Computed values

At the r2SCAN level, Pd2InSb in P-6m2 shows an average volume per atom of 20 Å³/atom. According to r2SCAN, GdAg2Zn3 in P6/mmm has an average volume per atom of 18 Å³/atom. At the r2SCAN+rVV10 level, MgZnSn2As4 in I-4 shows an average volume per atom of 26 Å³/atom. Measurements on C10H3Br2Cl2IN2 (P1) at ambient pressure find a volume of 16.71 Å³/atom (110 K, diffraction). According to HSE06+D3, C10H3Br2Cl2IN2 in P1 (at 2 GPa) has an average volume per atom of 15 Å³/atom.